r²SCAN predicts that Nb2VW3Mo6 intermetallic (space group Immm, no. 71) has an energy above the convex hull of 39 meV/atom, a cohesive energy per atom of 6.34 eV/atom, a N(E_F) of 0.44 per eV per atom, a band-structure Sommerfeld coefficient γ_band of 12.4 mJ/(mol K²), a ρ_calc of 11.92 g/cm^3 and a SOC-corrected formation energy of -0.062 eV/atom.

r²SCAN predicts that barium palladium telluride (BaPd3Te2) (space group C2/m, no. 12) has an energy above the convex hull of 104 meV/atom, a cohesive energy per atom of 3.93 eV/atom, a N(E_F) of 0.47 per eV per atom, a band-structure Sommerfeld coefficient γ_band of 6.66 mJ/(mol K²), a ρ_calc of 8.05 g/cm^3 and a SOC-corrected formation energy of -0.777 eV/atom.

r²SCAN predicts that Hf2Co3Ru (space group R-3m) has an energy above the convex hull of 123 meV/atom, a cohesive energy per atom of 5.86 eV/atom, a N(E_F) of 0.84 per eV per atom, a band-structure Sommerfeld coefficient γ_band of 11.82 mJ/(mol K²), a ρ_calc of 12.2 g/cm^3 and a SOC-corrected formation energy of -0.330 eV/atom.

r²SCAN gives pyrochlore lutetium stannate (Lu2Sn2O7) a heat capacity at constant volume (50 K) of 41 J/(mol K), a heat capacity at constant volume (100 K) of 96 J/(mol K), a heat capacity at constant volume (200 K) of 172 J/(mol K), a heat capacity at constant volume (298 K) of 212 J/(mol K), a heat capacity at constant volume (600 K) of 255 J/(mol K) and a heat capacity at constant volume (1000 K) of 267 J/(mol K). In the lab, it shows a heat capacity of 212.4 J/(mol K) (powder, 298.15 K, adiabatic calorimetry).

r²SCAN predicts that strontium magnesium rhodium germanide (Sr2MgRh4Ge3) (space group P-4m2, no. 115) has an energy above the convex hull of 17 meV/atom, a cohesive energy per atom of 4.61 eV/atom, a N(E_F) of 0.39 per eV per atom, a band-structure Sommerfeld coefficient γ_band of 9.1 mJ/(mol K²) and a ρ_calc of 7.27 g/cm^3.

r²SCAN predicts that ScHfMo4 intermetallic (space group F-43m, no. 216) has an energy above the convex hull of 11 meV/atom, a cohesive energy per atom of 5.56 eV/atom, a N(E_F) of 0.72 per eV per atom, a band-structure Sommerfeld coefficient γ_band of 10.14 mJ/(mol K²), a ρ_calc of 9.35 g/cm^3 and a SOC-corrected formation energy of -0.072 eV/atom.

r²SCAN predicts that lanthanum magnesium silicide (La4Mg7Si6) (space group C2/m, no. 12) has an energy above the convex hull of 8 meV/atom, a cohesive energy per atom of 3.79 eV/atom, a N(E_F) of 0.35 per eV per atom, a band-structure Sommerfeld coefficient γ_band of 13.9 mJ/(mol K²) and a ρ_calc of 3.73 g/cm^3.

PBEsol+DMFT predicts that Ti3Ni intermetallic (space group P4/mmm, no. 123) has a Sommerfeld coefficient γ of 12.048 mJ/(mol K²).

r2SCAN+U predicts that barium gadolinium cobalt oxide (BaGdCo2O5) (space group P4/mmm, no. 123) has an energy above the convex hull of 27 meV/atom, a N(E_F) of 0.10 per eV per atom, a band-structure Sommerfeld coefficient γ_band of 2.16 mJ/(mol K²) and a ρ_calc of 7.11 g/cm^3.

PBEsol+DMFT gives Ta2Al3Co3 intermetallic (space group C222, no. 21) a Sommerfeld coefficient γ of 31.200 mJ/(mol K²).

PET-OMAD-S (machine-learned potential) gives BaYAgTe3 (space group Cmcm) a wavenumber of the lowest-lying optical phonon at the Brillouin zone centre (negative if imaginary) of 33.22 1/cm, a direction-averaged CLTE at room temperature of 17.62 ppm/K, a Grüneisen γ(300 K) of 1.434, a C_p at room temperature of 150.12 J/(mol K) and an entropy at 298.15 K of 286.32 J/(mol K).

r2SCAN+rVV10 predicts that potassium cerium telluride (KCe2Te6) (space group Amm2, no. 38) has an energy above the convex hull of 56 meV/atom, a cohesive energy per atom of 3.95 eV/atom, a N(E_F) of 0.47 per eV per atom, a band-structure Sommerfeld coefficient γ_band of 9.99 mJ/(mol K²), a ρ_calc of 5.74 g/cm^3 and a SOC-corrected formation energy of -1.217 eV/atom.